First-principles data

formula, symmetry, case, lab value, method, remark, result
Cu3Pt2Sr, P6/mmm, -, -, r2SCAN meta-GGA, -, density of states at the Fermi energy 0.32 per eV per atom
Ce4Pu3O12, P-1, -, -, r2SCAN+U, -, Ce spin moment magnitude (with SOC) 0.71 μB
Cl6HPdRb, P-1, -, -, r2SCAN+rVV10, -, E_hull 58 meV per atom; atomisation energy per atom 2.71 eV atom⁻¹; theoretical density 2.98 g/cm^3
Ca3Cu2Zn9, Immm, -, -, r2SCAN meta-GGA, -, imaginary part of the interband dielectric function at 0.5 eV 107; imaginary part of the interband dielectric function at 0.75 eV 65; imaginary part of the interband dielectric function at 1 eV 44; imaginary part of the interband dielectric function at 1.25 eV 33; imaginary part of the interband dielectric function at 1.5 eV 24; imaginary part of the interband dielectric function at 2 eV 14
Al2CTe, P-4m2, -, -, PET-OMAD-S (machine-learned potential), without LO-TO splitting, highest optical phonon frequency at Γ 632 cm^-1
Al3CoNi2Zr3, P-62m, -, -, r2SCAN meta-GGA, -, ΔH_f -0.60 eV atom⁻¹
CaGe6Rh3, Cmcm, -, -, r2SCAN meta-GGA, -, density of states at the Fermi energy 0.32 per eV per atom
LiMgIrSn, F-43m, -, -, DFT-LDA, -, elastic stiffness coefficient c44 84.93 GPa; isotropic Poisson ratio (VRH) 0.310; longitudinal wave speed c_L in a polycrystal 4.544 km/s; polycrystalline transverse sound velocity 2.384 km/s; Debye temperature derived from elastic moduli 318.1 K
Tl2ZrO3, P21/m, no spin, -, r2SCAN meta-GGA, -, average volume per atom 18.1 A^3/atom
Ga2RhTi5, I4/mmm, -, -, r2SCAN meta-GGA, -, ρλ along the worst axis 23.8 ×10⁻¹⁶ Ω m²
a-Al2HfO5, -, "C_O defect, averaged over sites", -, HSE06 hybrid DFT, this method missed its lab check; a learned potential made the glass, "vertical transition level (0 → +1) relative to the valence band maximum 1.28 eV; vertical transition level (0 → +1), depth below the conduction band minimum 4.45 eV; vertical transition level (-1 → 0) relative to the valence band maximum 1.36 eV; vertical transition level (-1 → 0), depth below the conduction band minimum 4.37 eV; vertical transition level (-1 → -2) relative to the valence band maximum 4.96 eV; vertical transition level (-1 → -2), depth below the conduction band minimum 0.77 eV"
Y3BiSb2, Immm, -, -, r2SCAN+rVV10, -, principal EFG component V_zz at the Bi site -2.16 ×10²¹ V/m²; EFG asymmetry parameter η at the Bi site 0.14; absolute value of eQV_zz/h at the bismuth nucleus 22.0 MHz; highest ν_NQR(Bi) 3.67 MHz; principal EFG component V_zz at the Sb site 0.59 ×10²¹ V/m²; EFG asymmetry parameter η at the Sb site 0.36
TbNbO4, C2/c, at 300 K, -, r2SCAN meta-GGA, -, κ_L 4.9 W m⁻¹ K⁻¹; lattice thermal conductivity without isotope scattering 4.9 W m⁻¹ K⁻¹; lattice contribution to the thermal conductivity with 100 nm grains 3.6 W m⁻¹ K⁻¹; lattice heat diffusivity 1.9 mm²/s; isochoric heat capacity per unit volume 2.54 MJ/(m³ K); heat-capacity-weighted phonon–phonon linewidth in per cent of frequency 2.4
pyroxene-type BiGaO3, -, -, -, G0W0 from r2SCAN (with r2SCAN's spin-orbit coupling added), -, "calculated G0W0+SOC direct band gap 3.44 eV; calculated ΔE_g (direct minus fundamental, SOC-corrected G0W0) 0.11 eV"
LiNa4O6Os, C2/m, -, -, r2SCAN meta-GGA, -, Os–O nearest-neighbor distance 1.84 Å; Li–O nearest-neighbor distance 2.08 Å; Na–O nearest-neighbor distance 2.29 Å
a-Al13.8Si13.4B10.1O62.7, -, -, -, r2SCAN+rVV10, a learned potential made the glass, density (d) 2.310 g/cm^3; Young's modulus E 67.673 GPa; cation coordination number (mean) 3.831; average bond length 1.629 Å; formation energy -2.903 eV atom⁻¹
As3Ge2TeY6, C2/m, -, -, r2SCAN+rVV10, -, Bader volume averaged over Y sites 16.0 Å3; Bader volume averaged over Ge sites 35.2 Å3; Bader volume averaged over As sites 33.7 Å3; Bader volume averaged over Te sites 37.8 Å3
ZrSiS (zirconium silicon sulfide), P4/nmm, -, "highest zone-centre phonon = 347 cm⁻¹ (tetragonal PbFCl-type, single crystal, 300 K, Raman spectroscopy)", DFT (PBEsol), without LO-TO splitting, highest optical phonon frequency at Γ 363 cm^-1
GaO3Y, C2/c, -, -, r2SCAN meta-GGA, -, average on-site force constant of Y 236 N/m; average on-site force constant of Ga 358 N/m; average on-site force constant of O 213 N/m
AsBa2BiZn, P2_1/m, at 300 kelvin, -, r2SCAN+rVV10, -, a-axis κ_ph within one 100 nm crystallite 0.54 W m⁻¹ K⁻¹; κ_L along b in a single 100 nm grain 1.6 W m⁻¹ K⁻¹; κ_L ∥ c (within one 100 nm grain) 0.66 W m⁻¹ K⁻¹
TlCrP2Se7, C2, -, -, r2SCAN+rVV10, -, P–Se nearest-neighbor distance 2.18 Å; Cr–Se nearest-neighbor distance 2.53 Å; Tl–Se nearest-neighbor distance 3.45 Å
Ni2Zn13, P-1, -, -, r2SCAN meta-GGA, -, density of states at the Fermi energy 0.26 per eV per atom
Pbca ZnSb (100) covered by P6/mmm YSi2 (10-10), -, -, -, r2SCAN+rVV10, this method failed a lab check: work of separation, work of separation 0.93 J/m^2
As4La2Ni3Pt, P-4m2, -, -, r2SCAN meta-GGA, -, ΔH_f -0.94 eV atom⁻¹
CaCr2O7 (calcium dichromate), P2_1, -, -, r2SCAN meta-GGA, -, frequency ω of the strongest infrared-active mode 824 cm^-1; highest infrared intensity among the vibrational modes 1760 km/mol; combined IR intensity of all vibrational modes 5990 km/mol; frequency of the highest polar LO mode 1077 cm^-1
Y3Pd2Sn4, C2/m, -, -, r2SCAN meta-GGA, -, mean Bader charge on yttrium atoms 1.65 e; mean Bader charge on palladium atoms -1.09 e; mean Bader charge on tin atoms -0.69 e
BiTaO4 (bismuth tantalate), Cm, -, -, r2SCAN meta-GGA, -, principal EFG component V_zz at the Bi site 37.5 ×10²¹ V/m²; EFG asymmetry parameter η at the Bi site 0.88; absolute value of eQV_zz/h at the bismuth nucleus 383 MHz; highest ν_NQR(Bi) 59.6 MHz; principal EFG component V_zz at the Ta site 14.6 ×10²¹ V/m²; EFG asymmetry parameter η at the Ta site 0.30
AlLaMgTb, F-43m, -, -, r2SCAN meta-GGA, 4f moments left out, magnetic moment per atom 0.00 Bohr magnetons per atom
Au3CaMg9, C2/m, -, -, r2SCAN meta-GGA, "metallic, and in good metals electrons carry most of the heat", "ratio of bulk to shear moduli (K/G) 2.21; longitudinal elastic wave velocity (v_l) 4.19 km/s; S-wave velocity V_S 2.22 km/s; Debye velocity 2.48 km/s; Debye temperature 268 K; κ_L,min 0.63 W m⁻¹ K⁻¹"
CdO6TeTi, P-31c, -, -, r2SCAN meta-GGA, -, mean Bader charge on cadmium atoms 1.45 e; mean Bader charge on titanium atoms 2.36 e; mean Bader charge on tellurium atoms 3.44 e; mean Bader charge on oxygen atoms -1.21 e
Cu2Cr3HfS8, Pmna, -, -, r2SCAN meta-GGA, -, "rms displacement u_rms of Cu along [100] at T = 298 K 0.094 Å; RMS atomic displacement (Cu, b axis, 298 K) 0.094 Å; rms thermal displacement of Cu atoms parallel to c at 298 K 0.095 Å; rms displacement u_rms of Cr along [100] at T = 298 K 0.077 Å; RMS atomic displacement (Cr, b axis, 298 K) 0.079 Å; rms thermal displacement of Cr atoms parallel to c at 298 K 0.078 Å"
Ca2MgRh2, P4/mbm, -, -, r2SCAN meta-GGA, -, density of states at the Fermi energy 0.31 per eV per atom